SmOAt in P4/nmm, tetragonal by r2SCAN+rVV10 → ρ 8.05 g/cm³, energy relative to competing phases -195 meV/atom
β-HgS in F-43m by PBE0 → calculated band gap 0.00 eV [measured: HgS (F-43m): optical gap 0.54 eV (film, absorption edge from transmission and reflection)]
NiGa3S6 in P1 by DFT-r2SCAN → ρ 3.57 g/cm³, energy relative to competing phases 119 meV/atom, atomization energy per atom 3.70 eV/atom
K2Cd2BP3 in Cmcm, orthorhombic by DFT-r2SCAN → ρ 3.09 g/cm³, energy relative to competing phases 160 meV/atom, atomization energy per atom 2.85 eV/atom